With r2SCAN+rVV10, we obtain for NbPtTe5 [Cmcm] a zz component of the Nb electric-field-gradient tensor in its principal axis system of -4.76 ×10²¹ V/m², an EFG asymmetry (Nb) of 0.23, a modulus of the niobium nuclear quadrupole coupling e²Qq/h of 36.8 MHz and a highest NQR transition frequency for Nb of 6.11 MHz.
Calculations on Si2CN4 [#41] (-1.5% biaxial strain in the (010) plane) with HSE06+BSE yield a lowest direct exciton binding energy of 1.345 eV and a refractive index at λ = 589 nm from the Bethe–Salpeter equation of 1.879.
Calculations on Sr2ScRhO5 [#36] with DFT (r2SCAN) yield a hull distance of 117 meV/atom, a cohesion energy of 5.68 eV/atom and a mass per unit volume of 5.55 g/cm3.
Calculations on ThGe2 [#63] (no spin) with DFT (r2SCAN) yield a mass per unit volume of 8.86 g/cm3, a cohesion energy of 5.21 eV/atom and a D(E_F) of 0.328 per eV per atom. Experiment gives ThGe2 (ZrSi2 type, Cmcm) a density of 8.64 g/cm³ (pycnometry).
With DFT (r2SCAN), we obtain for a Ga24HfSi5O48(101) slab [#10] an E_vac − E_VBM of 7.74 eV.
With DFT (PBEsol), we obtain for MgZrPdAg [#216] (on the lattice of MgZrPdZn) a N(E) within ~0.2 eV of E_F of 0.743 states/eV per atom, a mean Fermi velocity ⟨v_F⟩ of 4.081 10⁵ m/s, an arithmetic mean of the Voigt and Reuss shear moduli of 38.70 GPa, a modulus of elasticity (Hill average) of 106.6 GPa, a C11 of 176.6 GPa and a C12 of 129.4 GPa.
With DFT (r2SCAN), we obtain for Cr2CoPt8 [#12] a mean atoms-in-molecules (AIM) charge on Cr of 1.12 e, a mean atoms-in-molecules (AIM) charge on Co of 0.75 e and a mean atoms-in-molecules (AIM) charge on Pt of -0.37 e.
Calculations on a Mg substitutional on Sb (Mg_Sb) in Sb2S3 [#2] (site 2i at 0.39 0.37 0.83, in the growth that favours it most) with r2SCAN+rVV10 with HSE06 band edges yield an energy of defect formation with the Fermi level at the gap centre of 1.40 eV.
Calculations on K2Hg2Te2Se [#12] with r2SCAN+rVV10 yield an E(VB) − E(VB−1) of 0.00 eV.
Calculations on GdAl2 [#227] with DFT (r2SCAN) yield a C33 of 177 GPa, a C44 of 66.4 GPa and a C66 of 66.4 GPa. When GdAl2 (Fd-3m) is measured, the C44 is 64.61 GPa (4 K, measured elastic constants).
With r2SCAN+U, we obtain for DyNiPtO4 [#14] (remark: 4f moments left out; the magnetic order is undecided) a magnetic moment of 0.22 μB/atom.
Calculations on NaTlF4 [#152] with DFT (r2SCAN) yield a calculated lowest direct bandgap including spin-orbit interaction of 3.03 eV.
Calculations on TlRhUS3 [#63] with DFT (r2SCAN) yield a magnitude of the spin contribution to the uranium magnetic moment in the presence of SOC of 1.35 Bohr magnetons.
With B3LYP, we obtain for YZnNS [#166] a calculated direct band gap of 2.243 eV.
With r2SCAN+rVV10, we obtain for Cs3Ba2NpSe6 [#12] a hole eff. mass (a direction) of 2.4 m_e.
With r2SCAN+U+rVV10, we obtain for InCrCl6 [C2] an effective mass of holes at 6° to the ab-plane normal of 10 m_e, a hole effective mass along the b axis of 11 m_e and an effective hole mass along a direction 6° from the a axis of 20 m_e.
Calculations on Co5RuAl6 [#65] with DFT (r2SCAN) yield a C44 of 153 GPa, a C55 of 154 GPa and a C66 of 116 GPa.
With r2SCAN shifted to the HSE06 gap with spin–orbit coupling, we obtain for LiHAt [#12] a threshold energy for direct absorption of 1 per micrometer of 4.10 eV, a calculated onset energy in excess of the band gap E_g of 0.04 eV, a threshold energy for direct absorption of 10 per micrometer of 4.39 eV, an α_dir(589 nm) of 0.00 per μm and an ideal solar cell efficiency η (thickness L = 0.5 μm, direct absorption) of 0.0 %.
With DFT (r2SCAN), we obtain for cubic Sr2CaWO6 an electron effective mass of 0.91 m_e.
With r2SCAN with HSE06 band edges, we obtain for an Y monovacancy (V_Y) in YMgInS4 [#74] (in the growth that favours it most) (remark: further charges may be stable) an energy of defect formation with the Fermi level at the gap centre of 2.48 eV.
With r2SCAN+U, we obtain for a neutral Ca vacancy in Ca2Fe3O8 [P-1] (Ca-rich) an E_f of 9.49 eV.
Calculations on ordered Mg0.25Zn0.75Te [#121] with r2SCAN+rVV10 yield a vibrational free energy at 50 K of 24 meV/atom, a vibrational free energy at 100 K of 18 meV/atom, a vibrational free energy at 200 K of -7 meV/atom, a vibrational free energy at 298 K of -43 meV/atom, a vibrational free energy at 600 K of -198 meV/atom and a vibrational free energy at 1000 K of -463 meV/atom.
Calculations on chalcopyrite CuFeS2 with GW (G0W0 from r2SCAN) yield a QP renormalization factor Z_VBM of 0.67 and a renormalisation factor Z at the conduction-band minimum of 0.59.
Calculations on orthorhombic MoGe2 (at 300 K) with DFT (r2SCAN) (remark: metallic, and in good metals electrons carry most of the heat; the lattice part leaves out scattering by electrons, so may be too high) yield a phonon thermal conductivity along the a axis of 16 W/(m K), a b-direction phonon thermal conductivity k_ph of 18 W/(m K) and a c-axis phonon thermal conductivity k_ph of 14 W/(m K).
With DFT (r2SCAN), we obtain for CaPbAg4Ge2S8 [#16] a V/N of 22.2 Å³/atom.
With a learned potential, we obtain for melt-quenched amorphous germanium-silicon-selenium (30 at.% Ge, 6 at.% Si and 64 at.% Se) a ρ_mass of 3.983 g/cm3, an atomic number density of 32.405 atoms/nm³ and an average CN of 2.710.
With r2SCAN+U, we obtain for Cs2RbCu2F7 [#139] a fluorine 2p occupation number per atom of 5.8 and a F 2p-band center vs. VBM (occupied states) of -2.87 eV.
With DFT (r2SCAN), we obtain for a neutral Se monovacancy (V_Se) in MgZn5S5Se [#156] (48-atom cell) a calculated width of the largest electronic gap close to E_F of 1.587 eV and a calculated electronic gap between occupied and empty levels of 1.587 eV.
With CHGNet 0.3.0 (machine-learned potential), we obtain for Ti3WRu3Co [#99] a V/N of 14.4 Å³/atom.
Calculations on PtGeSe [#14] with DFT (r2SCAN) yield a mean atoms-in-molecules (AIM) charge on Pt of -0.45 e, a mean atoms-in-molecules (AIM) charge on Ge of 0.80 e and a mean atoms-in-molecules (AIM) charge on Se of -0.36 e.
With DFT (r2SCAN), we obtain for BaEr2CuO5 [Pnma] a bulk modulus K of 140 GPa.
With r2SCAN+rVV10, we obtain for F-43m BN(110) on P3121 GeO2(10-11) a closest atomic contact across the interface of 1.43 Å.